Calculated properties

Task: estimate the DFT (r2SCAN) result for Sc4CoAs [Pnma].
Answer: bulk resistivity times mean free path along the axis where the product is largest 230 ×10⁻¹⁶ Ω m² and transport spin polarization 14 %

Q: What does r2SCAN+rVV10 give for MgF2(110) covered by cubic C(111)?
A: The ideal work of separation is 0.285 J/m^2, the d_min (film–substrate) is 2.61 angstrom and the interfacial dipole energy is -1.10 eV.

Task: estimate the DFT (r2SCAN) result for La3Mg4In4 [Immm].
Answer: In 5p electron count per atom (filled states) 2.9 and occupied In 5p band center relative to the Fermi level -1.50 eV

Task: estimate the r2SCAN+rVV10 result for RbLaS2(10-14) covered by Fe3C(110) (remark: this method failed a lab check: work of separation).
Answer: ideal work of separation 1.36 J/m^2

Q: What does r2SCAN+rVV10 give for C8H5ClN2O2 [P21/c, No. 14]?
A: The shortest H–O bond length is 1.00 angstrom, the shortest H–N bond length is 1.03 angstrom, the shortest C–H bond length is 1.08 angstrom, the shortest C–O bond length is 1.24 angstrom, the shortest C–N bond length is 1.29 angstrom and the first-neighbor distance r(C–C) is 1.38 angstrom.

Measurements on unstrained BaO (Fm-3m) find a highest zone-centre phonon of 146 cm⁻¹ (infrared TO mode).
Q: What does DFT-PBEsol give for rock-salt barium oxide [Fm-3m, No. 225] (-1.2% isotropic strain within the (001) plane) (remark: without LO-TO splitting)?
A: The maximum zone-center phonon frequency (no LO-TO splitting) is 112 cm-1.

Task: estimate the HSE06 + SOC result for positive charge carriers (holes) in BiTeO4 [Cc, No. 9].
Answer: maximum PF/τ at 300 K 16 ×10¹⁰ W/(m K² s), maximum PF/τ at 600 K 21 ×10¹⁰ W/(m K² s) and maximum PF/τ at 900 K 24 ×10¹⁰ W/(m K² s)

Q: What does r2SCAN+U give for CaCo(SeO4)2 [R-3, No. 148]?
A: The modulus of elasticity in shear is 30.0 GPa, the Young's modulus is 78.3 GPa, the Poisson's ratio ν is 0.30, the density is 4.37 g/cm^3, the bulk modulus (K) is 65.0 GPa and the elastic anisotropy (universal index) is 0.54.

Q: What does DFT (r2SCAN) give for CuAlTeS [I212121, No. 24]?
A: The total magnetic moment per atom is 0.00 μ_B/atom.

Q: What does r2SCAN+rVV10 give for Li2BaMg2GeTe2 [R-3m, No. 166]?
A: The total magnetic moment per atom is 0.00 μ_B/atom.

Task: estimate the DFT (r2SCAN) result for La2GeS5 [Pbam, No. 55].
Answer: S 3p electron count per atom (filled states) 4.6 and occupied S 3p band center relative to the Fermi level -2.76 eV

Task: estimate the r2SCAN+U result for neodymium chromate(V) [I41/amd, No. 141].
Answer: mean local plus induced spin moment per Cr atom 1 μB

Task: estimate the DFT (r2SCAN) result for intermetallic Mg2NiIr [Fm-3m, No. 225].
Answer: elastic tensor component C11 174 GPa, elastic tensor component C12 105 GPa and elastic tensor component C44 95.6 GPa

Task: estimate the DFT (r2SCAN) result for VPt6In [P4/mmm].
Answer: fractional change in magnetic moment per fractional change in volume 1.73 and bulk modulus (K) 233 GPa

Task: estimate the DFT (r2SCAN) result for intermetallic SrYGa [Pnma, No. 62].
Answer: mean atoms-in-molecules (AIM) basin volume for Sr 22.9 Å3, mean atoms-in-molecules (AIM) basin volume for Y 21.5 Å3 and mean atoms-in-molecules (AIM) basin volume for Ga 47.5 Å3

Q: What does DFT (LDA) give for TaIr3 [P63/mmc]?
A: The density of states within about 0.4 eV of the Fermi energy is 0.419 states/eV per atom.

Task: estimate the r2SCAN+rVV10 result for the yttrium scandium telluride YSc2Te4 [Cmcm, No. 63].
Answer: density of states at the Fermi level 0.54 per eV per atom

Q: What does DFT-PBEsol give for the neutral oxygen vacancy (V_{O}) (site 1 of 5) in silica [Cmc21, No. 36] (24-atom simulation cell, O-rich chemical potentials)?
A: The formation enthalpy is 4.94 eV.

Q: What does r2SCAN+U give for Fe4OF7 [Cc, No. 9]?
A: The mean atoms-in-molecules (AIM) basin volume for Fe is 9.3 Å3, the mean atoms-in-molecules (AIM) basin volume for O is 13.9 Å3 and the mean atoms-in-molecules (AIM) basin volume for F is 13.2 Å3.

Q: What does DFT (r2SCAN) give for K3Fe2Co10As36 [P-1]?
A: The V/N is 16.8 A^3/atom.

Q: What does DFT (r2SCAN) give for intermetallic SrCaPdAu [F-43m, No. 216]?
A: The mean atoms-in-molecules (AIM) basin volume for Sr is 18.3 Å3, the mean atoms-in-molecules (AIM) basin volume for Ca is 14.5 Å3, the mean atoms-in-molecules (AIM) basin volume for Pd is 31.9 Å3 and the mean atoms-in-molecules (AIM) basin volume for Au is 33.8 Å3.

Task: estimate the r2SCAN+U result for CaLaMnMoO6 [Pc].
Answer: total magnetic moment per atom 0.00 μ_B/atom

Q: What does hybrid DFT (HSE06) give for the Nb 3d5/2 XPS peak of indium niobate [P2/c, No. 13]?
A: The electron binding energy with the valence band edge E_v taken as zero is 202.87 eV.

Task: estimate the r2SCAN with HSE06 band edges result for C on O's site in KNa2O(OH) [I4mm] (site 2a at 0 0 0.36).
Answer: E_ZPL (hole capture, initial charge -1) 2.67 eV, Franck–Condon shift for hole capture at charge -1 0.98 eV, mean energy of the phonons coupled to hole capture by a centre of charge -1 57 meV, lower bound on the electron–phonon coupling strength (Huang–Rhys S) for hole capture at defect charge -1 17.0, classical hole capture barrier from the configuration coordinate diagram (initial charge -1) 0.74 eV and emission maximum assuming radiative hole capture by a center of charge -1 1.70 eV

Q: What does DFT (r2SCAN) give for the barium gold germanide Ba2AuGe [P21/m, No. 11]?
A: The Ba 5p electron count per atom (filled states) is 6.0, the occupied Ba 5p band center relative to the Fermi level is -14.13 eV, the Au 5d electron count per atom (filled states) is 9.8, the occupied Au 5d band center relative to the Fermi level is -4.59 eV, the Ge 4s electron count per atom (filled states) is 1.8 and the occupied Ge 4s band center relative to the Fermi level is -7.87 eV.

Q: What does r2SCAN+rVV10 give for the nickel palladium antimonide NiPdSb6 [C2/m, No. 12]?
A: The magnitude of the Pd quadrupole coupling constant is 19.2 MHz and the highest-frequency Pd NQR line is 5.50 MHz.

Q: What does r2SCAN shifted to the HSE06 gap give for TlSnHF6 [P1, No. 1]?
A: The direct-transition absorption onset at α = 1 × 10⁴ cm⁻¹ is 5.75 eV, the computed absorption edge offset above E_g is 0.25 eV, the direct-transition absorption onset at α = 10 × 10⁴ cm⁻¹ is 6.01 eV, the α_direct at λ = 589 nm is 0.00 per μm and the ideal solar cell efficiency for a 0.5 μm thick absorber with direct absorption only is 0.0 %.

Q: What does DFT (r2SCAN) give for Ga4AlPAs4 [R3m, No. 160]?
A: The enthalpy of formation is -0.50 eV atom⁻¹.

Q: What does DFT (r2SCAN) give for intermetallic ZrAuIn [F-43m, No. 216]?
A: The clamped-ion dielectric permittivity ε(∞) is 20.7, the ionic part of the relative permittivity is 2.93, the n is 4.55, the n_max − n_min is 0.000, the sub-gap reflectivity R is 0.409 and the optical polarizability is 14.0 Å³ per formula unit.

Task: estimate the PET-MAD-S 1.6 (machine-learned potential) result for K4Ca2Cd2BiSb3 [Fmm2].
Answer: V/N 35.1 A^3/atom

Task: estimate the PET-OMat-S (machine-learned potential) result for AuGeAs2 [C2/m, No. 12] (+1.5% isotropic strain within the (010) plane).
Answer: V/N 21.1 A^3/atom

Q: What does DFT-PBEsol give for the zirconium niobium carbide ZrNbC [R3m, No. 160]?
A: The elastic stiffness constant C13 is 107.2 GPa, the elastic stiffness constant C33 is 275.6 GPa, the elastic stiffness constant C44 is 19.01 GPa, the ν_H is 0.384, the v_L (polycrystal) is 5.653 km/s and the shear sound speed (polycrystalline) is 2.452 km/s.